We ran rev-vdW-DF2 on Zr₃HfS₃Se₅ (Cm) and found that its mean atomic volume is 24.2 Å^3/atom.
When Re₃Nb₂Hf (P4/mmm) is calculated with r2SCAN, the mean atomic volume is 16.6 Å^3/atom.
When La8CoIr3 (R-3m) is calculated with r2SCAN+rVV10, the mean atomic volume is 30.6 Å^3/atom.
When ZnCa₂Te₃ (P-3m1) is calculated with PET-MAD-S 1.6 (machine-learned potential), the mean atomic volume is 29.5 Å^3/atom.
When Cm₂ZrO₅ (C2/c) is calculated with r2SCAN, the mean atomic volume is 14.5 Å^3/atom.
When Sc2Sn2O7 (C2/m) is calculated with SevenNet-0 (machine-learned potential), the mean atomic volume is 14.9 Å^3/atom.
When CaPd3Si2 (C2/m) is calculated with r2SCAN, the mean atomic volume is 16.8 Å^3/atom.
When Ta6CrGa2 (P-62m) is calculated with r2SCAN, the mean atomic volume is 16.7 Å^3/atom.
We ran r2SCAN on AlNa₂BO₄ (I-4) (no spin) and found that its mean atomic volume is 10.3 Å^3/atom.
We ran r2SCAN on beta-Ga2O3 (C2/m) and found that its mean atomic volume is 10.5 Å^3/atom. Experimentally, it has a volume of 10.44 Å³/atom (273 K, diffraction).
When CuCa (R-3m) is calculated with rev-vdW-DF2, the mean atomic volume is 26.1 Å^3/atom.
We ran LDA on GaAlCuTe₄ (P222) and found that its mean atomic volume is 28.2 Å^3/atom.
When Ba₂GeSiP₄ (I-4) is calculated with r2SCAN, the mean atomic volume is 25.3 Å^3/atom.
We ran SG4 on SnPb₂S₃ (Immm) (+1% biaxial strain in the (010) plane) and found that its mean atomic volume is 25.2 Å^3/atom.
When AlNb₂Ta₈ (P-1) is calculated with r2SCAN, the mean atomic volume is 17.8 Å^3/atom.
When ZnO (P42/mnm) is calculated with r2SCAN, the mean atomic volume is 12.4 Å^3/atom. In the lab, ZnO (P63mc) shows a volume of 11.90 Å³/atom (293 K, diffraction).
We ran r2SCAN+rVV10 on CaAgZnCl5 (C2/c) and found that its mean atomic volume is 25.7 Å^3/atom.
When WTiCoO₆ (P-31c) is calculated with r2SCAN+U, the mean atomic volume is 10.9 Å^3/atom.
When BiYO₄ (I4₁/amd) is calculated with PET-OMat-S (machine-learned potential), the mean atomic volume is 16.1 Å^3/atom.
When Ti4Mo2C3As3 (C2/c) is calculated with r2SCAN, the mean atomic volume is 13.2 Å^3/atom.
When Ti2CuSb3 (P-4m2) is calculated with r2SCAN, the mean atomic volume is 19.8 Å^3/atom. Experimentally, it has a volume of 22.18 Å³/atom (diffraction).
When C₁₁H₁₄AuCl₄NOS (P-1) is calculated with r2SCAN+rVV10, the mean atomic volume is 11.7 Å^3/atom.
When Ti2TaBi (P4/mmm) is calculated with TPSS, the mean atomic volume is 18.7 Å^3/atom.
We ran PBEsol on AlGa₃PAs₃ (Pmm2) and found that its mean atomic volume is 22.1 Å^3/atom.
When Pb₄Sr₂I₁₁Br (Pm) is calculated with r2SCAN+rVV10, the mean atomic volume is 42.7 Å^3/atom.
When Sn₂Cs₂O₃ (R-3m) is calculated with HSE06, the mean atomic volume is 26.6 Å^3/atom. Experimentally, Sn2Cs2O3 (Pnma) has a volume of 26.63 Å³/atom (diffraction).
When BiCoTi₆ (Pm-3) (at 6 GPa) is calculated with HSE06, the mean atomic volume is 15.7 Å^3/atom.
We ran PBEsol on PdNi₇Si₈ (P-1) and found that its mean atomic volume is 12.2 Å^3/atom.
We ran PET-OMat-S (machine-learned potential) on TiRu3 (Pm-3m) and found that its mean atomic volume is 14.3 Å^3/atom.
We ran PBEsol on BaSrRuCdO6 (Cm) and found that its mean atomic volume is 13.7 Å^3/atom.
When a chemically disordered alloy of AlₓGa₁₋ₓN (x = 0.75) (P6₃mc) is calculated with r2SCAN, the mean atomic volume is 10.7 Å^3/atom.
We ran r2SCAN+D3(BJ)+SOC on Zr4ZnSnC2 (P-6m2) and found that its mean atomic volume is 17.3 Å^3/atom.